First-principles data

1. C2 Co1 La1 (P4$_{1}$, no. 76): r2SCAN meta-GGA absorption of a small sphere in water (400 to 700 nm) 15 μm²/μm³, absorption of a small sphere in water (700 to 1350 nm) 3.6 μm²/μm³
2. tetragonal TlInSe$_{2}$, lattice parameters and atomic positions from r2SCAN+rVV10: G0W0@r2SCAN computed least direct gap 1.55 eV; vs observed: smallest direct gap 1.36 eV (TlSe type, single crystal, forbidden direct transition, extrapolated to zero pressure, optical absorption)
3. Cd3ZnSe3Te (Pm), -2.4% biaxial strain in the (010) plane, other dimensions held: r2SCAN meta-GGA computed smallest direct gap 1.339 eV
4. Au1 Ca2 Sn1 (P4/mmm, no. 123): r2SCAN meta-GGA permittivity at 633 nm (ε1) -9.7, permittivity at 633 nm (ε2) 9.6
5. Sc2 Te1 (Pnma, no. 62), for T = 300 K: r2SCAN meta-GGA median free path (heat carriers) 32 nm, median speed (heat carriers) 2.5 km/s, median lifetime (heat carriers) 13 ps
6. Cs2 F5 Fe1 K1 O1 (I4mm, no. 107): r2SCAN+U volume 18.1 Å³/atom
7. Mg1 Mo1 O4 (P4/nbm, no. 125): DFT (PBEsol) volume 10.6 Å³/atom; vs observed: Mg1 Mo1 O4 (C2/m): volume 13.23 Å³/atom (293 K, diffraction)
8. TeO$_{2}$ (101) deposited on rhombohedral Ga$_{2}$O$_{3}$ (0001): r2SCAN+rVV10 work of separation 1.17 J/m², shortest distance across 1.89 Å, interface dipole -1.13 eV
9. Cr4 Ga2 Ta1 V1 (I4/mmm, no. 139): r2SCAN meta-GGA (remark: doubtful) computed band gap 0.00 eV
10. CaGa2Si2 (P-3m1), on the lattice of LaGa2Si2: AM05 computed band gap 0.00 eV
11. BaAg4Al6 (P-6m2): r2SCAN meta-GGA elastic constant (C11) 123 GPa, elastic constant (C12) 60.9 GPa, elastic constant (C13) 50.9 GPa, elastic constant (C33) 126 GPa, elastic constant (C44) 43.0 GPa
12. Ir1 Ni1 Rh1 Ru1 (R3m, no. 160): r2SCAN meta-GGA nearest neighbours (Ni–Ir) 2.58 Å, nearest neighbours (Ni–Rh) 2.60 Å, nearest neighbours (Ru–Ir) 2.65 Å